Within PET-OMAD-S (machine-learned potential), Pb3Ca (Pm-3m) is found to have a lowest optical-branch frequency at the BZ center (negative for an imaginary mode) of 42.00 1/cm, an orientation-averaged linear thermal expansion coefficient α_L(300 K) of 23.92 ×10⁻⁶ K⁻¹, a mean Gruneisen parameter ⟨γ⟩ (300 K) of 2.050, a constant-pressure heat capacity at room temperature of 102.80 J/(mol K) and a 298.15 K entropy of 211.88 J/(mol K). beryllium (Be) (P63/mmc) (external pressure of 4.5 GPa) was studied in PBEsol, where its lowest optical-branch frequency at the BZ center (negative for an imaginary mode) equals 481.4 1/cm, its orientation-averaged linear thermal expansion coefficient α_L(300 K) equals 8.710 ×10⁻⁶ K⁻¹, its in-plane (⊥ c) coefficient of linear thermal expansion at room temperature equals 9.612 ×10⁻⁶ K⁻¹, its α_c at room temperature equals 6.906 ×10⁻⁶ K⁻¹, its mean Gruneisen parameter ⟨γ⟩ (300 K) equals 1.107 and its constant-pressure heat capacity at room temperature equals 15.10 J/(mol K). When Be (P63/mmc) at ambient pressure is measured, the linear thermal expansion coefficient is 11 10⁻⁶/K (along c, 291 to 593 K, X-ray diffraction), the Grüneisen parameter is 1.2 (295 K, experimental ambient value of the thermodynamic parameter) and the heat capacity is 16.5 J/(mol K) (298 K). When Be (hcp, P63/mmc) at ambient pressure is measured, the linear thermal expansion coefficient is 11.6 10⁻⁶/K (293 K). When Be (α, hcp, P63/mmc) at ambient pressure is measured, the linear thermal expansion coefficient is 12 10⁻⁶/K (in the basal plane, 293 K). Within PBEsol, ZnHgCdTe3 (P3m1) is found to have a lowest optical-branch frequency at the BZ center (negative for an imaginary mode) of 20.98 1/cm, an orientation-averaged linear thermal expansion coefficient α_L(300 K) of 5.764 ×10⁻⁶ K⁻¹, a mean Gruneisen parameter ⟨γ⟩ (300 K) of 0.603, a constant-pressure heat capacity at room temperature of 146.40 J/(mol K) and a 298.15 K entropy of 285.36 J/(mol K). Within LDA, PbMgLi2 (Fm-3m) is found to have a lowest optical-branch frequency at the BZ center (negative for an imaginary mode) of 136.7 1/cm, an orientation-averaged linear thermal expansion coefficient α_L(300 K) of 30.87 ×10⁻⁶ K⁻¹, a mean Gruneisen parameter ⟨γ⟩ (300 K) of 1.617, a constant-pressure heat capacity at room temperature of 94.64 J/(mol K) and a 298.15 K entropy of 128.88 J/(mol K).